{"formula": "Mg₃Ga", "sg": "Pm-3m", "xc": "Meep, on r2SCAN", "wire-grid polarisation extinction ratio for 365 nm light [dB]": 26.2, "transmission of the wire grid at 365 nm [%]": 81}
{"formula": "LuMoO₄", "sg": "C2/c", "xc": "Boltzmann equation in the hybrid HSE06", "off-diagonal fraction κOD/κL at 300 K from phonon Boltzmann transport at the HSE06 level [%]": 6.42, "mode-averaged relative phonon linewidth ⟨Γ/ω⟩ (HSE06 + BTE, 300 K) [%]": 2.19}
{"formula": "Sc₂Fe₁₂P₇", "sg": "Pm", "xc": "r²SCAN", "average net Bader charge per Sc atom [e]": 1.60, "average net Bader charge per Fe atom [e]": 0.37, "average net Bader charge per P atom [e]": -1.09}
{"formula": "MgCd₄O₅", "sg": "I-4", "case": "-0.75% uniaxial strain along [001]", "xc": "r²SCAN", "frequency of the lowest Γ-point optical mode (negative values denote imaginary frequencies) [cm-1]": 80.20}
{"formula": "Th3P4", "sg": "I-43d", "xc": "r²SCAN", "D_calc [g/cm3]": 8.34, "E_hull (compound itself excluded from the hull) [meV per atom]": -97, "cohesive energy Ec [eV atom⁻¹]": 6.11, "measured": "density = 8.44 g/cm³ (cubic, 298 K)"}
{"formula": "caesium peroxide", "sg": "Immm", "case": "S at the O position (SO), in the growth that favours it most", "xc": "r2SCAN+rVV10 with HSE06 band edges", "remark": "further charges may be stable", "E_form (EF at midgap) [eV]": 6.17}
{"formula": "NaLi₂O₉", "sg": "Imm2", "xc": "SevenNet-0 (machine-learned potential)", "remark": "doubtful: it relaxed to a cell whose proportions differ from the given one's by over 8%", "cell volume per atom [A^3/atom]": 11.7}
{"formula": "Ti₅Ru₆Al", "sg": "Immm", "xc": "r²SCAN", "real part ε1 of the complex permittivity for 633 nm light": 20, "imaginary permittivity ε″ at 633 nm": 33}
{"formula": "BaCa₂Y₆O₁₂", "sg": "P-6", "xc": "r²SCAN", "remark": "signs depend on the cell's orientation", "ionic Pockels coefficient r11 [pm/V]": -0.08, "ionic Pockels coefficient r22 [pm/V]": 0.00}
{"formula": "SrAg₂SiSe₄", "sg": "I222", "xc": "r²SCAN", "powder SHG coefficient [pm/V]": 3.14, "largest second-harmonic generation d coefficient for all-parallel polarisations [pm/V]": 4.29, "Miller's rule coefficient Δ [pm/V]": 0.016}
{"formula": "FeWO₄Cl", "sg": "P4/nmm", "case": "ultrathin sheet, 1 layer", "xc": "PBEsol+DMFT", "remark": "not the ground state", "computed E_gap [eV]": 3.31}
{"formula": "C14 ScFe2", "sg": "P63/mmc", "xc": "r²SCAN", "unscreened free-electron (Drude) plasma energy [eV]": 2.87, "lowest unscreened intraband plasma energy over electric-field directions [eV]": 2.72, "energy of the lowest-lying plasmon [eV]": 9.03, "percentage of solar radiation absorbed by an opaque slab [%]": 42, "fraction of daylight transmitted by a 10-nm-thick film [%]": 21, "hyperbolic bandwidth [eV]": 0.00}
{"formula": "MnP-type IrSi", "sg": "Pnma", "xc": "BEEF-vdW", "cell parameter a [Å]": 5.591, "b [Å]": 3.249, "cell length c [Å]": 6.341, "measured": "a = 5.558, b = 3.211, c = 6.273 Å (diffraction, on the paper's own axes)"}
{"formula": "NaSn₄Te₅", "sg": "Immm", "case": "(010)-oriented surface", "xc": "r2SCAN+rVV10", "specific surface energy [J m-2]": 0.35}
{"formula": "thortveitite-type scandium pyrosilicate", "case": "Sc self-interstitial (Scᵢ)", "xc": "r2SCAN with HSE06 band edges", "remark": "further charges may be stable", "E(+3/+2) - E_VBM [eV]": 3.51, "E_CBM - E(+3/+2) [eV]": 2.88, "E(+2/+1) - E_VBM [eV]": 4.63, "E_CBM - E(+2/+1) [eV]": 1.75}
{"formula": "TlPaO₃", "sg": "Pm-3m", "xc": "r2SCANh", "remark": "without LO-TO splitting", "highest optical phonon frequency at Γ [cm-1]": 406}
{"formula": "SrBiSe₃", "sg": "P2₁2₁2₁", "xc": "r2SCAN+rVV10", "cell volume per atom [A^3/atom]": 28.0}
{"formula": "HfIrCu", "sg": "Cmcm", "xc": "r²SCAN", "heat of formation [eV atom⁻¹]": -0.68}
{"formula": "Ga₄As₂BiP", "sg": "I-4", "case": "+1.6% biaxial strain in the (110) plane", "xc": "r²SCAN", "remark": "without LO-TO splitting", "highest optical phonon frequency at Γ [cm-1]": 322}
{"formula": "Li₂U₄W₄O₂₅", "sg": "C2/c", "xc": "r²SCAN", "minimum tungsten–oxygen bond distance d_min [Å]": 1.71, "minimum uranium–oxygen bond distance d_min [Å]": 1.80, "minimum lithium–oxygen bond distance d_min [Å]": 1.98}
{"formula": "CoCu7", "sg": "P21/m", "case": "(010) surface, 5.0 Å film", "xc": "HSEsol", "remark": "doubtful", "DOS spin polarization near EF [%]": 4.89}
{"formula": "La₃CuSiS₇", "sg": "P6₃", "case": "vanadium at the Cu position", "xc": "r2SCAN with HSE06 band edges", "remark": "further charges may be stable", "no-phonon line energy for electron trapping by the defect in charge state +2 [eV]": 1.60, "Franck–Condon shift for electron capture at charge +2 [eV]": 0.31, "mean energy of the phonons coupled to electron capture by a center of charge +2 [meV]": 30, "Huang–Rhys factor (lower bound) for electron capture in the +2 charge state": 10.5, "classical barrier for nonradiative electron capture in the +2 charge state [eV]": 1.34, "vertical emission energy for radiative electron capture by the +2 state [eV]": 1.29}
{"formula": "CaHe₂TiF₆", "sg": "Fm-3m", "xc": "HSE06+BSE", "binding energy Eb of the lowest-energy direct exciton [eV]": 3.688, "lowest bright exciton energy [eV]": 4.673, "index of refraction n at a wavelength of 589 nm accounting for electron-hole attraction": 1.565}
{"formula": "magnesium zirconium trioxide", "sg": "R3c", "case": "free holes", "xc": "HSE06+SOC", "largest ratio of power factor to scattering time at 300 K [×10¹⁰ W/(m K² s)]": 36, "largest ratio of power factor to scattering time at 600 K [×10¹⁰ W/(m K² s)]": 38, "largest ratio of power factor to scattering time at 900 K [×10¹⁰ W/(m K² s)]": 36}
{"formula": "LuAgSi", "sg": "P-62m", "case": "holes", "xc": "r2SCAN+SOC", "remark": "The undoped crystal's own electrons and holes change the coefficient by 10 μV/K or more up to 10²¹ per cm³ at 300 K, up to 10²¹ at 600 K and up to 10²¹ at 900 K, and the second set's often at heavier doping and lower temperature too. Those values, of which some even have their sign reversed, hang on the overlap, and on giving electrons and holes the same relaxation time. r2SCAN can close a real gap. HSE06 gives these bands no gap", "largest ratio of power factor to scattering time at 300 K [×10¹⁰ W/(m K² s)]": 2.5, "largest ratio of power factor to scattering time at 600 K [×10¹⁰ W/(m K² s)]": 7.1, "largest ratio of power factor to scattering time at 900 K [×10¹⁰ W/(m K² s)]": 12}
{"formula": "Y3Ag4AlS8", "sg": "C2/m", "xc": "r2SCAN+rVV10", "elastic stiffness constant C44 [GPa]": 16.5, "elastic stiffness constant C55 [GPa]": 8.7, "elastic stiffness constant C66 [GPa]": 38.3, "elastic stiffness constant C15 [GPa]": 13.4, "elastic stiffness constant C25 [GPa]": 5.7, "elastic stiffness constant C35 [GPa]": 17.9}
{"formula": "PtSnTe", "sg": "P2₁3", "xc": "r²SCAN", "maximum squared thickness-shear coupling factor [%]": 0.0, "highest e31,f under substrate clamping [C/m²]": 0.11, "maximum thin-film energy harvesting figure of merit [GPa]": 0.04}
{"formula": "RuAsTe", "sg": "P2₁/c", "case": "at 600 K", "xc": "r²SCAN", "cubic anharmonic force as a percentage of the harmonic force at classical thermal displacements": 16, "Γ_4ph as a percentage of Γ_total for heat-carrying phonons": 6, "Wigner coherence term as a percentage of total κL": 1}
{"formula": "HfTiZr₂O₂", "sg": "P1", "case": "at 3 GPa", "xc": "HSE03", "cell volume per atom [A^3/atom]": 14.6}
{"formula": "TaFeC", "sg": "P4/mmm", "xc": "r²SCAN", "cell volume per atom [A^3/atom]": 12.1}
{"formula": "RbCuZnTe₂", "sg": "I-4m2", "case": "H interstitial (Hᵢ)", "xc": "the study of a defect (r2SCAN, against HSE06's band edges)", "defect formation energy (DFE) with EF at the center of the band gap, under defect-favoring growth conditions [eV]": 1.93, "H⁺ interstitial formation energy at the valence band edge [eV]": 1.01}
{"formula": "Pd₅Cu₅B₂", "sg": "F-43m", "xc": "r²SCAN", "phonon cutoff frequency [cm-1]": 568, "first moment of the normalized phonon density of states [cm-1]": 194, "equivalent Debye temperature for the first phonon frequency moment [K]": 372, "largest frequency gap in the phonon band structure [cm-1]": 69, "ZPE [meV per atom]": 36.1, "constant-volume specific heat (Cv, 298 K) [J/(g K)]": 0.314}